Computed values

| crystal | space group | case | method | remark | result | measured |
|---|---|---|---|---|---|---|
| Mn6Hf2B | Fm-3m, cubic | - | PET-OMat-S (machine-learned potential) | - | bulk modulus B 135 GPa | - |
| C12H16CaK2N12O16 | C2/m, monoclinic | O on the N site, site 4g at 0 0.15 0, in equilibrium with the phases into which the crystal would decompose | r2SCAN+rVV10 with HSE06 band edges | - | ΔEf(q = 0) with the Fermi energy at the VBM 2.98 eV; ΔEf(q = -1) with the Fermi energy at the VBM 6.86 eV; ΔEf(q = -2) with the Fermi energy at the VBM 12.83 eV | - |
| CuNi2Co2(10-10) surface | P-3m1, trigonal | 4.3 Å film | PBEsol+SOC | - | surface formation energy 2.82 J/m2 | - |
| C3H10Br3NSn | P21 | - | r2SCAN+rVV10 | - | electron effective mass m* 0.85 m_e | - |
| Al2Cu2TeS3 | C2, monoclinic | - | r2SCAN with spin–orbit coupling | - | thermoelectric power of the undoped crystal at 900 K -677 uV/K | - |
| InAgSeS | I212121, orthorhombic | - | HSE06 | - | theoretical electronic band gap 1.22 eV | - |
| melt-quenched amorphous Zr0.1818Al0.1818O0.6364 | - | Ti substitutional on Zr, mean over sites | r2SCAN | the same calculation in HSE06 failed its lab check; a learned potential made the glass | (+/0) donor level above the valence band 0.09 eV; (0/-) acceptor level above the valence band 3.11 eV; (-/2-) double acceptor level above the valence band 4.08 eV | - |
| β-sodium bisulfate | - | - | r2SCAN | - | electron effective mass m* 0.56 m_e | - |
| Ag2KAsO4 | I-42m, tetragonal | - | r2SCAN | - | electron effective mass m* 0.34 m_e | - |
| MnYBa2S5 | Cmc21, orthorhombic | - | r2SCAN+rVV10 shifted to the HSE06 gap | - | long-wavelength refractive index 2.76; optical permittivity ε_opt 7.61; refractive index at 589 nm 2.07; Δn (long-wavelength limit) 0.329; 589 nm birefringence 0.388; absorption threshold for vertical transitions at α = 1 μm⁻¹ 0.98 eV | - |
| F-43m InSb(100) on P4/nmm PbBrF(001) | - | - | r2SCAN+rVV10 | - | work of separation (WoS) 0.20 J/m2; shortest interatomic distance across the interface 3.32 angstrom | - |
| tantalum nickel sulfide (Ta2NiS5) | Cmcm, orthorhombic | - | BEEF-vdW | - | unit cell dimension a 3.441 angstrom; b-axis length 13.020 angstrom; cell length c 15.240 angstrom | a = 3.415, b = 12.146, c = 15.097 Å (orthorhombic, earlier experimental structure determination, on the paper's own axes) |
| CoWP2 | P63/mmc, hexagonal | - | r2SCAN | - | plasma frequency 4.5 eV; rms Fermi velocity 0.46 ×10⁶ m/s; total DOS at the Fermi level (both spins) 0.48 per eV per atom; electron–phonon mass-enhancement parameter λ 0.45; electron-phonon coupling parameter for transport 0.50; phonon energy at 50% of the integrated transport EPC strength λtr 19 meV | - |
| MnNa2Te2 | Ibam, orthorhombic | - | r2SCAN+rVV10 | - | electric field gradient Vzz at Na -0.32 ×10²¹ V/m²; sodium electric field gradient (EFG) asymmetry parameter 0.12; Na quadrupolar coupling constant CQ (absolute value) 0.815 MHz; highest nuclear quadrupole resonance frequency of sodium 0.408 MHz; electric field gradient Vzz at Mn 0.77 ×10²¹ V/m²; manganese electric field gradient (EFG) asymmetry parameter 0.58 | - |
| VAg2CsSeS3 | Ama2, orthorhombic | - | r2SCAN+rVV10, harmonic | - | lowest zone-center optical phonon frequency from r2SCAN (imaginary modes shown as negative) 22 cm-1; largest vibrational wavenumber at the Brillouin-zone centre (r2SCAN, LO shift omitted) 430 cm-1; lowest r2SCAN vibrational frequency among modes that double the unit cell (negative for an imaginary mode) -13 cm-1; largest-magnitude imaginary frequency in the r2SCAN phonon spectrum (shown as negative, 0 if none) -13 cm-1; highest lattice vibrational frequency from the r2SCAN meta-GGA 444 cm-1 | - |
| Al2Ir2La | P4/nmm, tetragonal | face: (0 0 1) | r2SCAN | - | A({001})/A_total from the Wulff construction 3.7 % | - |